Compound	Symmetry	Method	Result	experiment
NaCa2IO6	No. 14	r2SCAN shifted to the HSE06 gap	n(0) 1.78; electronic part of the relative permittivity (εel) 3.16; real refractive index (589 nm) 1.80; optical birefringence (λ → ∞) 0.018; Δn at 589 nm 0.018; νd 49	-
K3PuO4(OH)2·2H2O	P21/c	r2SCAN shifted to the HSE06 gap	n(0) 1.77; electronic part of the relative permittivity (εel) 3.12; real refractive index (589 nm) 1.82; optical birefringence (λ → ∞) 0.179; Δn at 589 nm 0.209; νd 19	-
bismuth sulphide (Bi2S3)	No. 12	r2SCAN+rVV10 shifted to the HSE06 gap	n(0) 3.31; electronic part of the relative permittivity (εel) 10.9; real refractive index (589 nm) 4.04; optical birefringence (λ → ∞) 0.273; Δn at 589 nm 0.405; absorption threshold for vertical transitions at α = 1 μm⁻¹ 1.90 eV	Bi2S3 (orthorhombic, Pnma): electronic permittivity 10.9
C8H15Cl3N2O4	No. 4	r2SCAN+rVV10 shifted to the HSE06 gap	n(0) 1.64; electronic part of the relative permittivity (εel) 2.68; real refractive index (589 nm) 1.65; optical birefringence (λ → ∞) 0.056; Δn at 589 nm 0.060; νd 58	-
BaCaAgBi	No. 216	r2SCAN shifted to the HSE06 gap with spin–orbit coupling	n(0) 6.67; electronic part of the relative permittivity (εel) 44.4; real refractive index (589 nm) 3.53; absorption threshold for vertical transitions at α = 1 μm⁻¹ 0.51 eV; computed absorption threshold measured from the band-gap energy 0.38 eV; absorption threshold for vertical transitions at α = 10 μm⁻¹ 0.51 eV	-
C10H16ClN2S4Sb	P-1	r2SCAN+rVV10 shifted to the HSE06 gap	n(0) 1.97; electronic part of the relative permittivity (εel) 3.89; real refractive index (589 nm) 2.05; optical birefringence (λ → ∞) 0.166; Δn at 589 nm 0.202; νd 16	-
TlPdPaS3	No. 63	r2SCAN+rVV10 shifted to the HSE06 gap	n(0) 3.14; electronic part of the relative permittivity (εel) 9.85; real refractive index (589 nm) 3.59; optical birefringence (λ → ∞) 0.412; Δn at 589 nm 0.863; absorption threshold for vertical transitions at α = 1 μm⁻¹ 1.65 eV	-
C20H15NO3	No. 2	r2SCAN+rVV10 shifted to the HSE06 gap	n(0) 1.92; electronic part of the relative permittivity (εel) 3.69; real refractive index (589 nm) 2.05; optical birefringence (λ → ∞) 0.425; Δn at 589 nm 0.548; νd 6.7	-
FrAlSe2	No. 15	r2SCAN+rVV10 shifted to the HSE06 gap	n(0) 2.04; electronic part of the relative permittivity (εel) 4.17; real refractive index (589 nm) 2.11; optical birefringence (λ → ∞) 0.075; Δn at 589 nm 0.083; νd 21	-
CsScUS5	Cmcm	r2SCAN+rVV10 shifted to the HSE06 gap	n(0) 2.31; electronic part of the relative permittivity (εel) 5.32; real refractive index (589 nm) 2.46; optical birefringence (λ → ∞) 0.183; Δn at 589 nm 0.325; absorption threshold for vertical transitions at α = 1 μm⁻¹ 2.52 eV	-
Na2PtIr2S6	No. 12	r2SCAN shifted to the HSE06 gap	n(0) 2.95; electronic part of the relative permittivity (εel) 8.68; real refractive index (589 nm) 3.81; optical birefringence (λ → ∞) 0.671; Δn at 589 nm 1.089; absorption threshold for vertical transitions at α = 1 μm⁻¹ 1.97 eV	-
Ba4As2IBr	No. 10	r2SCAN+rVV10 shifted to the HSE06 gap	n(0) 2.38; electronic part of the relative permittivity (εel) 5.66; real refractive index (589 nm) 2.74; optical birefringence (λ → ∞) 0.019; Δn at 589 nm 0.026; absorption threshold for vertical transitions at α = 1 μm⁻¹ 1.79 eV	-
CdNpF6	No. 148	r2SCAN shifted to the HSE06 gap	n(0) 1.49; electronic part of the relative permittivity (εel) 2.21; real refractive index (589 nm) 1.50; optical birefringence (λ → ∞) 0.012; Δn at 589 nm 0.012; νd 70	-
InTeI	No. 14	r2SCAN+rVV10 shifted to the HSE06 gap	n(0) 2.55; electronic part of the relative permittivity (εel) 6.50; real refractive index (589 nm) 2.85; optical birefringence (λ → ∞) 0.166; Δn at 589 nm 0.250; absorption threshold for vertical transitions at α = 1 μm⁻¹ 2.54 eV	-
cobalt titanium trioxide (CoTiO3)	No. 148	r2SCAN+U shifted to the HSE06 gap	n(0) 2.28; electronic part of the relative permittivity (εel) 5.18; real refractive index (589 nm) 2.37; optical birefringence (λ → ∞) 0.133; Δn at 589 nm 0.149; νd 18	electronic permittivity 5.18 (ilmenite, single crystal, in the basal plane, 300 K, far-infrared reflectivity fit)
KIn2AcBr6	R3	r2SCAN+rVV10 shifted to the HSE06 gap	n(0) 1.93; electronic part of the relative permittivity (εel) 3.73; real refractive index (589 nm) 2.01; optical birefringence (λ → ∞) 0.026; Δn at 589 nm 0.029; νd 16	-
CsSrScBr6	No. 163	r2SCAN+rVV10 shifted to the HSE06 gap	n(0) 1.70; electronic part of the relative permittivity (εel) 2.89; real refractive index (589 nm) 1.74; optical birefringence (λ → ∞) 0.010; Δn at 589 nm 0.011; νd 28	-
Cr2Te4O11	No. 14	r2SCAN+U shifted to the HSE06 gap	n(0) 2.05; electronic part of the relative permittivity (εel) 4.20; real refractive index (589 nm) 2.11; optical birefringence (λ → ∞) 0.082; Δn at 589 nm 0.097; νd 22	-
C6H12N2O8S2	No. 2	r2SCAN+rVV10 shifted to the HSE06 gap	n(0) 1.64; electronic part of the relative permittivity (εel) 2.70; real refractive index (589 nm) 1.67; optical birefringence (λ → ∞) 0.145; Δn at 589 nm 0.162; νd 39	-
C15H12ClN3O4	No. 9	r2SCAN+rVV10 shifted to the HSE06 gap	n(0) 1.91; electronic part of the relative permittivity (εel) 3.63; real refractive index (589 nm) 2.02; optical birefringence (λ → ∞) 0.591; Δn at 589 nm 0.739; νd 8.3	-
Li2MgI2Br2	No. 65	r2SCAN+rVV10 shifted to the HSE06 gap	n(0) 1.94; electronic part of the relative permittivity (εel) 3.75; real refractive index (589 nm) 1.98; optical birefringence (λ → ∞) 0.019; Δn at 589 nm 0.023; νd 30	-
RbNpV2O8	No. 12	r2SCAN shifted to the HSE06 gap	n(0) 1.86; electronic part of the relative permittivity (εel) 3.48; real refractive index (589 nm) 1.92; optical birefringence (λ → ∞) 0.033; Δn at 589 nm 0.026; νd 20	-
indium monochloride (InCl)	No. 63	r2SCAN+rVV10 shifted to the HSE06 gap	n(0) 2.53; electronic part of the relative permittivity (εel) 6.40; real refractive index (589 nm) 2.86; optical birefringence (λ → ∞) 0.281; Δn at 589 nm 0.522; absorption threshold for vertical transitions at α = 1 μm⁻¹ 1.84 eV	-
K3NpO4(OH)2	No. 56	r2SCAN shifted to the HSE06 gap with spin–orbit coupling	n(0) 1.70; electronic part of the relative permittivity (εel) 2.87; real refractive index (589 nm) 1.73; optical birefringence (λ → ∞) 0.096; Δn at 589 nm 0.102; νd 25	-